DFT results

When BSiSbN4 (R3) (on the lattice of BSiPN4) is calculated with HSE06 (remark: doubtful: two programs disagree under PBEsol), the calculated smallest valence-to-conduction band gap at the same k-point is 5.431 eV.
When Bi2 I1 O4 Tm1 (P4/mmm, No. 123) (at 300 K) is calculated with r2SCAN, the lattice contribution to the thermal conductivity is 5.2 W/m-K, the κ_lat without phonon-isotope scattering is 5.2 W/m-K, the lattice thermal conductivity of a polycrystal with 100 nm grains is 4.0 W/m-K, the lattice thermal diffusivity αL is 2.7 mm²/s, the CV per unit volume is 1.96 MJ/(m³ K) and the heat-capacity-weighted mean anharmonic linewidth relative to frequency (%) is 3.2.
We ran PBEsol on LaLuNb2O8 (I-4) (remark: without LO-TO splitting) and found that its ω_max(Γ) is 788 cm^-1.
We ran r2SCAN on Zr6PdN (P-1) and found that its free-carrier plasma frequency is 2.62 eV, its Fermi velocity vF (rms) is 2.42 ×10⁵ m/s, its λ × ρ0 is 18.8 ×10⁻¹⁶ Ω m², its smallest intraband plasma frequency is 2.20 eV, its highest plasma frequency ωp in any direction is 2.98 eV and its ρ × λ (best axis) is 15.4 ×10⁻¹⁶ Ω m².
Measurements on In1 O3 Y1 (P63cm) find a band gap of 3.8 eV (powder, diffuse reflectance edge). When In1 O3 Y1 (R-3c, No. 167) is calculated with HSE06, the calculated direct gap Eg^dir is 4.37 eV and the calculated band gap including spin-orbit coupling is 4.30 eV.
We ran r2SCAN on Au1 In1 La1 Zn1 (F-43m, No. 216) and found that its formation enthalpy is -0.60 eV per atom.
We ran PBEsol+DMFT on TaMnRuGa (F-43m) and found that its largest long-lived d-shell local moment in the paramagnetic state is 1.039 μ_B and its highest instantaneous on-site magnetic moment of the d electrons is 2.125 μ_B.
We ran r²SCAN+rVV10 on Ba2 K1 O1 (Cmme, No. 67) (remark: the magnetic order is undecided) and found that its largest atomic magnetic moment is 0.04 μ_B, its magnetization is 0.01 T and its abs((N_↑ − N_↓)/(N_↑ + N_↓)) at EF is 13 %.